With r2SCAN, we obtain for cubic Ba1 Lu2 O4 [Fd$\bar{3}$m, cubic] a shear modulus of 34.6 GPa, a Young's modulus of 94.7 GPa, a Poisson ratio of 0.37, a density of 7.81 g/cm³, a hydrostatic bulk modulus of 120 GPa and a universal anisotropy index of 1.2.
Calculations on orthorhombic Au6 Y1 Zr1 [Pmm2, orthorhombic] with r2SCAN yield a shear modulus of 40.0 GPa, a Young's modulus of 109 GPa, a Poisson ratio of 0.36, a density of 14.9 g/cm³, a hydrostatic bulk modulus of 132 GPa and a universal anisotropy index of 0.47.
With r2SCAN, we obtain for rhombohedral B1 Pd6 Sn1 Sr2 [R$\bar{3}$m, rhombohedral] a shear modulus of 34.5 GPa, a Young's modulus of 92.5 GPa, a Poisson ratio of 0.34, a density of 8.01 g/cm³, a hydrostatic bulk modulus of 96.6 GPa and a universal anisotropy index of 0.31.
With r2SCAN+rVV10, we obtain for cubic Bi1 K3 S3 [P2$_1$3, cubic] a shear modulus of 11.3 GPa, a Young's modulus of 28.3 GPa, a Poisson ratio of 0.25, a density of 3.42 g/cm³, a hydrostatic bulk modulus of 19.1 GPa and a universal anisotropy index of 0.13.
With r2SCAN, we obtain for Mn6GeSi [P4/mmm] a shear modulus of 92.9 GPa, a Young's modulus of 228 GPa, a Poisson ratio of 0.23, a density of 7.19 g/cm³, a hydrostatic bulk modulus of 138 GPa and a universal anisotropy index of 0.65.
With r2SCAN+rVV10, we obtain for α-Ca a shear modulus of 9 GPa and a Young's modulus of 24 GPa. Measurements on it find a shear modulus of 7.5 GPa (fcc) and a Young's modulus of 20 GPa (fcc).
Calculations on CsVOF3 [Pbam] with r2SCAN+U yield a shear modulus of 17.9 GPa, a Young's modulus of 45.5 GPa, a Poisson ratio of 0.27, a density of 4.13 g/cm³, a hydrostatic bulk modulus of 29.6 GPa and a universal anisotropy index of 1.7.
Calculations on tetragonal Ni1 Pd4 Sn3 Sr2 [P$\bar{4}$m2, tetragonal] with r2SCAN yield a shear modulus of 17.3 GPa, a Young's modulus of 48.6 GPa, a Poisson ratio of 0.40, a density of 7.66 g/cm³, a hydrostatic bulk modulus of 79.7 GPa and a universal anisotropy index of 0.52.
With r2SCAN+rVV10, we obtain for triclinic Ga1 Se2 [P$\bar{1}$, triclinic] a shear modulus of 12.4 GPa, a Young's modulus of 31.4 GPa, a Poisson ratio of 0.26, a density of 4.93 g/cm³, a hydrostatic bulk modulus of 17.1 GPa and a universal anisotropy index of 6.1.
With r2SCAN, we obtain for orthorhombic Al1 Co1 Rh1 Y2 [Imm2, orthorhombic] a shear modulus of 31.1 GPa, a Young's modulus of 84.0 GPa, a Poisson ratio of 0.35, a density of 6.27 g/cm³, a hydrostatic bulk modulus of 91.8 GPa and a universal anisotropy index of 1.3.
With r2SCAN, we obtain for cubic Au1 Rh2 Sn1 [Fm$\bar{3}$m, cubic] a shear modulus of 51.6 GPa, a Young's modulus of 142 GPa, a Poisson ratio of 0.38, a density of 13.5 g/cm³, a hydrostatic bulk modulus of 194 GPa and a universal anisotropy index of 1.3.
With r2SCAN, we obtain for monoclinic C4 Hf1 Ti5 [C2/m, monoclinic] a shear modulus of 115 GPa, a Young's modulus of 285 GPa, a Poisson ratio of 0.24, a density of 6.10 g/cm³, a hydrostatic bulk modulus of 179 GPa and a universal anisotropy index of 0.34.
With r2SCAN+U, we obtain for monoclinic Cu1 Fe1 O8 P2 Rb1 [P2$_1$/c, monoclinic] a shear modulus of 45.6 GPa, a Young's modulus of 116 GPa, a Poisson ratio of 0.27, a density of 3.95 g/cm³, a hydrostatic bulk modulus of 77.7 GPa and a universal anisotropy index of 0.58.
With r2SCAN+rVV10, we obtain for rhombohedral Ge2 K2 O3 [R$\bar{3}$m, rhombohedral] a shear modulus of 33 GPa and a Young's modulus of 79 GPa.
With r2SCAN+rVV10, we obtain for tetragonal Bi1 La5 S4 [I4/mmm, tetragonal] a shear modulus of 40.0 GPa, a Young's modulus of 102 GPa, a Poisson ratio of 0.27, a density of 6.20 g/cm³, a hydrostatic bulk modulus of 75.1 GPa and a universal anisotropy index of 2.2.
Calculations on VCrAl [P-3m1] with r2SCAN yield a shear modulus of 86 GPa and a Young's modulus of 206 GPa.
With r2SCAN, we obtain for monoclinic Ge1 Pt2 Si1 Ti2 [Pm, monoclinic] a shear modulus of 72.3 GPa, a Young's modulus of 190 GPa, a Poisson ratio of 0.32, a density of 9.45 g/cm³, a hydrostatic bulk modulus of 173 GPa and a universal anisotropy index of 0.54.
With r2SCAN, we obtain for tetragonal Ba1 Co1 Ga2 Zn1 [P4/mmm, tetragonal] a shear modulus of 44.1 GPa, a Young's modulus of 109 GPa, a Poisson ratio of 0.23, a density of 6.43 g/cm³, a hydrostatic bulk modulus of 67.3 GPa and a universal anisotropy index of 1.3.
With r2SCAN+rVV10, we obtain for In3Te [P4/mmm] a shear modulus of 12.9 GPa, a Young's modulus of 34.4 GPa, a Poisson ratio of 0.33, a density of 7.01 g/cm³, a hydrostatic bulk modulus of 34.3 GPa and a universal anisotropy index of 0.27.
With r2SCAN, we obtain for Sc2NiPdC [P4/mmm] a shear modulus of 67.2 GPa, a Young's modulus of 174 GPa, a Poisson ratio of 0.29, a density of 5.93 g/cm³, a hydrostatic bulk modulus of 138 GPa and a universal anisotropy index of 0.77.
With r2SCAN+rVV10, we obtain for rhombohedral B1 Fe1 Y2 [R3m, rhombohedral] a shear modulus of 21.0 GPa, a Young's modulus of 56.4 GPa, a Poisson ratio of 0.34, a density of 5.00 g/cm³, a hydrostatic bulk modulus of 59.3 GPa and a universal anisotropy index of 2.1.
Calculations on tetragonal Ga1 Si1 Tc1 [I4mm, tetragonal] with r2SCAN yield a shear modulus of 159 GPa and a Young's modulus of 377 GPa.
With r2SCAN, we obtain for cubic Ge1 Mo1 [P2$_1$3, cubic] a shear modulus of 115 GPa, a Young's modulus of 290 GPa, a Poisson ratio of 0.26, a density of 9.12 g/cm³, a hydrostatic bulk modulus of 201 GPa and a universal anisotropy index of 0.01.
With r2SCAN, we obtain for ε-FeSi [P213] a shear modulus of 134 GPa, a Young's modulus of 328 GPa, a Poisson ratio of 0.22, a density of 6.35 g/cm³, a hydrostatic bulk modulus of 197 GPa and a universal anisotropy index of 0.01. When FeSi (P213) is measured, the shear modulus is 116.5 GPa (ultrasonic interferometry with synchrotron X-rays), the Young's modulus is 310 GPa, the density is 6.17 g/cm³ and the bulk modulus is 168.9 GPa (ultrasonic interferometry with synchrotron X-rays).
Calculations on hexagonal Al3 Ir1 Ti2 [P6$_3$/mmc, hexagonal] with r2SCAN yield a shear modulus of 93.0 GPa, a Young's modulus of 232 GPa, a Poisson ratio of 0.25, a density of 6.59 g/cm³, a hydrostatic bulk modulus of 151 GPa and a universal anisotropy index of 0.06.
Calculations on monoclinic Au1 Pt1 Se2 Y4 [P2/m, monoclinic] with r2SCAN+rVV10 yield a shear modulus of 36.0 GPa, a Young's modulus of 94.1 GPa, a Poisson ratio of 0.31, a density of 7.68 g/cm³, a hydrostatic bulk modulus of 81.1 GPa and a universal anisotropy index of 1.2.
Calculations on tetragonal Br4 Co1 Cu2 [I$\bar{4}$2m, tetragonal] with r2SCAN+U+rVV10 yield a shear modulus of 11.5 GPa, a Young's modulus of 30.4 GPa, a Poisson ratio of 0.33, a density of 4.92 g/cm³, a hydrostatic bulk modulus of 29.3 GPa and a universal anisotropy index of 1.4.
With r2SCAN+rVV10, we obtain for rhombohedral Ba1 Na4 Sb2 [R$\bar{3}$m, rhombohedral] a shear modulus of 17 GPa and a Young's modulus of 42 GPa.
With r2SCAN, we obtain for tetragonal Fe1 Pd1 Zr2 [P4/mmm, tetragonal] a shear modulus of 36.7 GPa, a Young's modulus of 101 GPa, a Poisson ratio of 0.37, a density of 8.12 g/cm³, a hydrostatic bulk modulus of 131 GPa and a universal anisotropy index of 0.37.
Calculations on L21 ScCu$_2$Al with PBEsol yield a shear modulus of 55 GPa and a Young's modulus of 144 GPa.
With r2SCAN, we obtain for cubic B6 Co20 Mn3 [Fm$\bar{3}$m, cubic] a shear modulus of 109 GPa and a Young's modulus of 277 GPa.
Calculations on YRh4CuGa2 [P4/mmm] with r2SCAN yield a shear modulus of 67.6 GPa, a Young's modulus of 180 GPa, a Poisson ratio of 0.33, a density of 9.93 g/cm³, a hydrostatic bulk modulus of 177 GPa and a universal anisotropy index of 0.07.